CaPt4Bi12 (Im-3); r2SCAN+rVV10; real part ε_1 of the complex permittivity for 633 nm light: -7.3; ε_2 at 633 nm: 25
EuYbSi4N7 (P63mc); r²SCAN; L* value: 48; color coordinate a*: 0.00; CIELAB b* (+ yellow, − blue): -2; chroma C*: 2
YTa2Si2 (I4/mmm); r²SCAN; plasma frequency ω_p: 4.06 eV; v_F,rms: 6.13 ×10⁵ m/s; figure of merit ρ_0λ: 19.5 ×10⁻¹⁶ Ω m²; minimum plasma frequency: 2.60 eV; largest principal plasma frequency: 4.62 eV; product of resistivity and electron mean free path along the most favourable axis: 16.0 ×10⁻¹⁶ Ω m²
PdCr2Se4 (Fd-3m); r²SCAN; plasma frequency ω_p: 2.66 eV; v_F,rms: 3.53 ×10⁵ m/s; figure of merit ρ_0λ: 27.2 ×10⁻¹⁶ Ω m²; current spin polarisation P: -26 %
Ag2In2Te3S (C2), hole transport; r2SCAN + spin-orbit coupling (remark: The undoped crystal's own electrons and holes change the coefficient by 10 μV/K or more up to 10¹⁸ per cm³ at 600 K and up to 10¹⁹ at 900 K, and the second set's often at heavier doping and lower temperature too. Those values, of which some even have their sign reversed, hang on the gap, and on giving electrons and holes the same relaxation time. r2SCAN usually makes a gap too narrow. HSE06 gives these bands a gap of 0.94 eV); Seebeck coefficient at 300 K and a carrier concentration of 1e+18 cm⁻³: 415 μV K⁻¹; Seebeck coefficient at 300 K and a carrier concentration of 1e+19 cm⁻³: 237 μV K⁻¹; Seebeck coefficient at 300 K and a carrier concentration of 1e+20 cm⁻³: 117 μV K⁻¹; Seebeck coefficient at 300 K and a carrier concentration of 1e+21 cm⁻³: 41 μV K⁻¹
BaAgCu (P-6m2); vdW-DF2; volume: 30.3 Å^3/atom
Zr4ZnSi (P4/mcc); r²SCAN; g(E_F): 0.97 per eV per atom
BaSi7N10 (Pc), Pr on Ba's site; r2SCAN with HSE06 band edges; number of unpaired electrons outside 4f shells in charge state +1: 0.00; number of unpaired electrons outside 4f shells in charge state 0: 1; number of unpaired electrons outside 4f shells in charge state -1: 0.00; number of unpaired electrons outside 4f shells in charge state -2: 1; number of unpaired electrons outside 4f shells in charge state -3: 0.00
LaPd4GaAl2 (R-3m); r²SCAN; plasma frequency ω_p: 4.87 eV; v_F,rms: 5.98 ×10⁵ m/s; figure of merit ρ_0λ: 13.8 ×10⁻¹⁶ Ω m²; minimum plasma frequency: 3.57 eV; largest principal plasma frequency: 5.41 eV; product of resistivity and electron mean free path along the most favourable axis: 11.2 ×10⁻¹⁶ Ω m²
FeNi12Ge3 (P4/mmm); r²SCAN; net spin moment: 0.41 μB per atom
Y2CoMnO6 (P21/c), at 600 K; r2SCAN+U; lattice heat conductivity: 3.4 W/(m K); κ_lat without phonon-isotope scattering: 3.4 W/(m K); κ_L at 100 nm grain size: 2.8 W/(m K); lattice thermal diffusivity: 0.98 mm²/s; isochoric heat capacity per unit volume: 3.52 MJ/(m³ K); heat-capacity-weighted relative anharmonic linewidth (% of phonon frequency): 3.9
MnCo (Pmma), -0.5% equibiaxial strain in (001); PET-OMat-S (machine-learned potential); lowest q = 0 optical phonon frequency ν_opt (minus sign if imaginary): 164.8 cm^-1
I-42d SiO2(110) covered by Fm-3m BaF2(111); r2SCAN+rVV10; closest atomic contact across the interface: 1.62 Å
Tm2Pt (Pnma); r²SCAN; average Bader volume of Tm: 17.4 Å³; average Bader volume of Pt: 35.9 Å³
Nb2PtPd (P4/mmm); PBEsol; lowest q = 0 optical phonon frequency ν_opt (minus sign if imaginary): 107.1 cm^-1; ab-plane electron-phonon resistivity at 300 K: 11.03 micro-ohm cm; phonon-limited resistivity along the c axis at 300 K: 9.222 micro-ohm cm; electron-phonon coupling constant λ: 0.373; conduction-electron mean free path at 300 K: 8.409 nm
Lu2SiGeO7 (Cm); r²SCAN; formation energy per atom: -3.17 eV atom⁻¹
sodium dichromate (Na2Cr2O7) (P-1), (001) surface plane, NM calculation; r²SCAN; surface ionisation energy: 8.02 eV
InS (Pnnm); PBEsol+D3; calculated energy gap: 1.33 eV [experimental value: band gap = 2.11 eV (orthorhombic, single crystal, 10 K, optical absorption)]
Na3Tm2InSe6 (C2/m), small electron polaron; r2SCAN+rVV10 (remark: no self-trapped carrier was found); polaron binding energy: 0.00 eV
Sr3TeS2 (Immm), F_S center, at the allowed chemical potentials that minimize its formation energy; r2SCAN+rVV10 with HSE06 band edges; formation energy for E_F in the middle of the band gap: -0.15 eV
1T-nickel ditelluride; r2SCAN+rVV10; volume: 22.7 Å^3/atom [experimental value: volume = 22.94 Å³/atom (diffraction)]
Rb3Na2US6 (C2/m); r2SCAN+rVV10; mean atoms-in-molecules (AIM) charge on Rb: 0.80 e; mean atoms-in-molecules (AIM) charge on Na: 0.86 e; mean atoms-in-molecules (AIM) charge on U: 2.22 e; mean atoms-in-molecules (AIM) charge on S: -1.06 e
BaI2 (P-62m); r²SCAN; refractive index n_⊥ for polarisation normal to c: 2.046; refractive index n_c (E ∥ c): 2.014
Mg4Zn3 (I4/mmm); r²SCAN; interband imaginary permittivity ε″ at 0.5 eV: 103; interband imaginary permittivity ε″ at 0.75 eV: 64; interband imaginary permittivity ε″ at 1 eV: 49; interband imaginary permittivity ε″ at 1.25 eV: 54; interband imaginary permittivity ε″ at 1.5 eV: 37; interband imaginary permittivity ε″ at 2 eV: 16
monoclinic gallium(III) sulfide, Zn_Ga center, 4a site, fractional coordinates 0.16, 0.4, 0.49, growth limit where the defect forms most readily; r2SCAN with HSE06 band edges (remark: further charges may be stable); formation energy for E_F in the middle of the band gap: 0.29 eV
Cs2PbS2 (P21/c); r2SCAN+rVV10; energy above hull (E_hull): 4 meV per atom; cohesive energy of the solid: 3.25 eV atom⁻¹; density: 4.75 g cm⁻³; formation energy per atom including spin-orbit coupling: -1.058 eV atom⁻¹
P63/mmc Zr(0001) on P63/mcm Ti5Si3(0001), fit 2; r2SCAN+rVV10; work of separation W_sep: 3.58 J/m^2; closest atomic contact across the interface: 2.63 Å; work function of Zr minus that of Ti5Si3: -0.0257 eV
Cs2MoO2S2 (P21/c); r2SCAN+rVV10; bulk modulus K: 18 GPa
YMo2Al4B (I4/mmm); r²SCAN; net spin moment: 0.21 μB per atom
RbKHgZnAs2 (P3m1); HSE06; calculated SOC-corrected band gap: 0.25 eV
Os(0001) on Sr-ended SrHfO3(010) (orthorhombic perovskite structure); r2SCAN+rVV10 with HSE06 band edges; Φ_Bn: 2.47 eV
CdClI (P21/m), uniaxially strained by +1.2% along [001]; LDA; electron band mass: 0.29 m_0